Simulation summary

Compound, Symmetry, expt., Theory, Result
rhombohedral intermetallic LaTa₂Co₉, "R3̄m, #166", -, r2SCAN, largest magnetic moment from the spin density integrated over an atomic sphere 1.70 μB
orthorhombic intermetallic Sc₆Co₂Pd, "Immm, #71", -, r2SCAN, largest magnetic moment from the spin density integrated over an atomic sphere 0.56 μB
Ti3NbS6, R-3, -, r2SCAN, largest magnetic moment from the spin density integrated over an atomic sphere 0.73 μB
tetragonal gallium chromium molybdenum oxide (GaCrMoO₆), "P4₂nm, #102", -, r2SCAN+U, largest magnetic moment from the spin density integrated over an atomic sphere 2.37 μB; energy of the lowest competing magnetic order relative to the lowest altermagnetic order -2.0 meV per magnetic atom
Na2MnSn2S6, C2/m, -, r2SCAN, largest magnetic moment from the spin density integrated over an atomic sphere 4.37 μB
cubic intermetallic Nb₂MnFe, "Fm3̄m, #225", -, r2SCAN, largest magnetic moment from the spin density integrated over an atomic sphere 1.79 μB
rhombohedral cesium hexafluoroosmate(V) (CsOsF₆), "R3̄m, #166", -, r2SCAN, largest magnetic moment from the spin density integrated over an atomic sphere 1.42 μB
tetragonal intermetallic V₂Co₂Au, "P4/mbm, #127", -, r2SCAN, largest magnetic moment from the spin density integrated over an atomic sphere 0.93 μB; average spin splitting within 1 eV below the valence band maximum 0.050 eV; average spin splitting in the lowest 1 eV of unoccupied states 0.051 eV; energy of the lowest competing magnetic order relative to the lowest altermagnetic order 5.2 meV per magnetic atom
MnTiVSe2S2, Cm, -, r2SCAN, largest magnetic moment from the spin density integrated over an atomic sphere 4.15 μB
tetragonal cerium iridium aluminum silicide (CeIrAl₄Si₂), "P4/mmm, #123", "ordered moment = 1.41 μB (tetragonal KCu4S3 type, for Ce, 3.2 K, neutron powder diffraction)", r2SCAN, largest magnetic moment from the spin density integrated over an atomic sphere 0.93 μB
orthorhombic strontium zinc ruthenium oxide (Sr₂ZnRuO₅), "Cmc2₁, #36", -, r2SCAN, largest magnetic moment from the spin density integrated over an atomic sphere 1.06 μB; energy of the lowest competing magnetic order relative to the lowest altermagnetic order -17 meV per magnetic atom
Ca4CoO6, R-3c, -, r2SCAN+U, largest magnetic moment from the spin density integrated over an atomic sphere 1.06 μB; average spin splitting within 1 eV below the valence band maximum 0.021 eV; average spin splitting in the lowest 1 eV of unoccupied states 0.022 eV; energy of the lowest competing magnetic order relative to the lowest altermagnetic order 0.3 meV per magnetic atom